- ZnSnAs2 (R3m): r2SCAN+SOC V/N 25 Å3/atom; vs experimental value: ZnSnAs2 (I-42d): volume = 25.04 Å³/atom (diffraction)